Computed values

r2SCAN+D3(BJ) predicts that 2H-SnS2 (P-3m1) has a unit-cell parameter a of 3.658 Å, a unit cell dimension c of 5.945 Å, a theoretical density of 4.406 g/cc, an avg. NN distance r$_{NN}$ of 2.569 Å and an average distance d$_{avg}$ from Sn to the 6 nearest atoms of 2.569 Å. Measurements on it find a = 3.65, c = 5.9 Å (1T layered) and a density of 4.5 g/cm³ (hexagonal).
r2SCAN gives Sc$_3$PdNi$_2$ (P4/mmm, #123) a unit-cell parameter a of 3.184 Å, a unit cell dimension c of 9.670 Å, a theoretical density of 6.074 g/cc, an avg. NN distance r$_{NN}$ of 2.747 Å and a closest atom–atom distance of 2.723 Å.
r2SCAN predicts that Nb substituting for Ta in TaCoSi (F-43m) (1 in 8) has a unit-cell parameter a of 5.593 Å, a ⟨d⟩ from the doped site to its 4 NNs of 2.421 Å and a per-atom volume change ΔV/V$_0$ of 0.048 %.
PBE+D3 predicts that Mo$_2$C (dimolybdenum carbide) (Pbcn, #60) has a unit-cell parameter a of 4.707 Å, a unit-cell edge length b of 6.011 Å and a unit cell dimension c of 5.180 Å. As measured, it has a = 4.737, b = 6.032, c = 5.202 Å (powder XRD, on the paper's own axes).
r2SCAN gives Ti$_2$VAu (Ama2, #40) a unit-cell parameter a of 5.008 Å, a unit-cell edge length b of 7.075 Å, a unit cell dimension c of 7.046 Å, a theoretical density of 9.143 g/cc, an avg. NN distance r$_{NN}$ of 2.561 Å and an average distance d$_{avg}$ from Au to the 12 nearest atoms of 2.794 Å.
r2SCAN gives La$_2$GaTe (P4/mmm, #123) a unit-cell parameter a of 4.535 Å, a unit cell dimension c of 6.403 Å, a theoretical density of 5.991 g/cc and an avg. NN distance r$_{NN}$ of 3.202 Å.
HSE06+D3 gives InTe (indium monotelluride) (R$\bar{3}$m, #166) a unit-cell parameter a of 4.330 Å, a unit cell dimension c of 27.06 Å, a theoretical density of 5.495 g/cc, an avg. NN distance r$_{NN}$ of 2.813 Å and a mean layer spacing of 9.021 Å. Measurements on InTe (tetragonal, I4/mcm) find a density of 6.29 g/cm³.
r2SCAN gives a tellurium substitutional on phosphorus (site 3 of 4) in In$_2$PAs (P3m1, #156) (1 in 12) a unit-cell parameter a of 4.278 Å, a unit cell dimension c of 27.91 Å, a ⟨d⟩ from the doped site to its 4 NNs of 2.897 Å and a per-atom volume change ΔV/V$_0$ of 2.025 %.
r2SCAN predicts that BaScCuSe3 (Cmcm) (-1.5% uniaxial strain along [100]) has a unit-cell parameter a of 4.004 Å, a unit-cell edge length b of 14.01 Å, a unit cell dimension c of 10.27 Å, a theoretical density of 5.566 g/cc, an avg. NN distance r$_{NN}$ of 2.612 Å and a minimum first-shell distance around Sc of 2.727 Å.
HSE06 predicts that Cd$_4$MgHgSe$_4$Te$_2$ (Pmm2, #25) (at 3 GPa) has a unit-cell parameter a of 4.361 Å, a unit-cell edge length b of 4.365 Å, a unit cell dimension c of 18.27 Å, a theoretical density of 5.948 g/cc, an avg. NN distance r$_{NN}$ of 2.632 Å and a minimum first-shell distance around Cd of 2.622 Å.
r2SCAN predicts that Pd$_2$CuSn (P4/mmm, #123) has a unit-cell parameter a of 4.009 Å and a unit cell dimension c of 3.821 Å.
r2SCAN predicts that Pt substituting for Pd (13-fold site) in La2Rh2Pd4B (P4/mmm) (1 in 16) has a unit-cell parameter a of 4.279 Å, a unit cell dimension c of 8.328 Å, an average distance from the impurity site to its closest neighbour of 2.128 Å and a per-atom volume change ΔV/V$_0$ of 0.082 %.
rev-vdW-DF2 predicts that rock salt terbium nitride has a unit-cell parameter a of 4.917 Å. Experiment gives it a = 4.933 Å (NaCl type).
HSE06+D3 predicts that S (P3221) (+1.5% biaxial strain in the (11-20) plane) has a unit-cell parameter a of 8.104 Å, a unit cell dimension c of 4.391 Å, a theoretical density of 1.940 g/cc, an avg. NN distance r$_{NN}$ of 2.048 Å, a minimum first-shell distance around S of 2.046 Å and a first-shell S bond distance (max.) of 2.051 Å. Experimentally, unstrained S (octahedral (orthorhombic), Fddd) has a density of 2.07 g/cm³ (273 K).
r2SCAN gives Mg$_2$Zn$_2$CdSe$_4$Te (Cm, #8) (R3m order with 20% unlike pairs) a unit-cell parameter a of 34.79 Å, a unit-cell edge length b of 4.213 Å, a unit cell dimension c of 7.286 Å, a theoretical density of 4.585 g/cc and an avg. NN distance r$_{NN}$ of 2.538 Å.
r2SCAN gives NbVReMoB$_4$ (Amm2, #38) (-0.5% biaxial strain in the (100) plane) a unit-cell parameter a of 12.30 Å, a unit-cell edge length b of 3.136 Å, a unit cell dimension c of 8.361 Å, a theoretical density of 9.663 g/cc, an avg. NN distance r$_{NN}$ of 2.052 Å and a minimum first-shell distance around Re of 2.270 Å.